DFT results

GGA-PBEsol predicts that GeMgP₂ (R3̄m, #166) has a density of states within about 0.2 eV of the Fermi level of 0.479 states/eV per atom and a mean Fermi velocity of 5.822 10⁵ m/s.
r²SCAN gives IrSi (Pnma, #62) (on the lattice of NiSi) a density of states within about 0.2 eV of the Fermi level of 0.454 states/eV per atom.
GGA-PBEsol gives rock-salt NZr (+2.25% shear strain between [110] and [001]) a density of states within about 0.2 eV of the Fermi level of 0.325 states/eV per atom, a mean Fermi velocity of 10.20 10⁵ m/s, a Drude plasma energy (mean over directions) of 8.833 eV, a resistivity times mean free path, ρλ (mean over directions) of 6.687 10⁻¹⁶ Ω m², an energy relative to the unstrained cell of 2.410 meV/atom and a shear stress of 2.866 GPa. Experimentally, NZr (Fm-3m) has a plasma energy of 8.08 eV (film, Drude-Lorentz fit to a published dielectric function).
DFT-LDA predicts that CGe₂Si (P4̄m2, #115) (+3% biaxial strain in the (001) plane, other dimensions held) has a density of states within about 0.2 eV of the Fermi level of 0.063 states/eV per atom.
PBE+SOC predicts that Pd (Fm-3m) (at 6 GPa) has a density of states within about 0.2 eV of the Fermi level of 2.014 states/eV per atom and a mean Fermi velocity of 2.895 10⁵ m/s.
r²SCAN gives AlB2-type ZrB2 (P6/mmm) a density of states within about 0.2 eV of the Fermi level of 0.095 states/eV per atom, a Drude plasma energy (mean over directions) of 4.512 eV, a Drude plasma energy (in the basal plane) of 4.577 eV, a Drude plasma energy (along c) of 4.379 eV, a resistivity times mean free path, ρλ (mean over directions) of 23.08 10⁻¹⁶ Ω m² and a resistivity times mean free path, ρλ (in the basal plane) of 22.42 10⁻¹⁶ Ω m².
GGA-PBEsol gives a (001) film of Nb (about 10 Å thick, with Ta for the outermost Nb) a density of states within about 0.2 eV of the Fermi level of 0.885 states/eV per atom.
WC predicts that NaAlSi (P4/nmm) (at 6 GPa) has a density of states within about 0.2 eV of the Fermi level of 0.148 states/eV per atom.
r²SCAN predicts that CVZr (R3m, #160) (on the lattice of ZrTiC) has a density of states within about 0.2 eV of the Fermi level of 0.867 states/eV per atom and a mean Fermi velocity of 2.872 10⁵ m/s.
DFT-LDA gives Mo₃W (P4/mmm, #123) (on the lattice of NbMo3) a density of states within about 0.2 eV of the Fermi level of 0.585 states/eV per atom and a mean Fermi velocity of 5.943 10⁵ m/s.
RPBE gives RuIr3Ni2 (P3m1) a density of states within about 0.2 eV of the Fermi level of 1.411 states/eV per atom.
GGA-PBEsol predicts that Cd₃Pd₂ (P3̄m1, #164) (on the lattice of Pd2In3) has a density of states within about 0.2 eV of the Fermi level of 0.387 states/eV per atom.
DFT-LDA predicts that CaGe₂Ru₂ (I4/mmm, #139) has a density of states within about 0.2 eV of the Fermi level of 0.473 states/eV per atom.
DFT-LDA predicts that Heusler AlCu₂Sc has a density of states within about 0.2 eV of the Fermi level of 0.380 states/eV per atom and a mean Fermi velocity of 5.675 10⁵ m/s.
r²SCAN gives AuIn2 (Fm-3m) a density of states within about 0.2 eV of the Fermi level of 0.329 states/eV per atom, a mean Fermi velocity of 12.17 10⁵ m/s, a Drude plasma energy (mean over directions) of 7.545 eV and a resistivity times mean free path, ρλ (mean over directions) of 11.12 10⁻¹⁶ Ω m².
AM05 gives diamond cubic Sn a density of states within about 0.2 eV of the Fermi level of 0.065 states/eV per atom.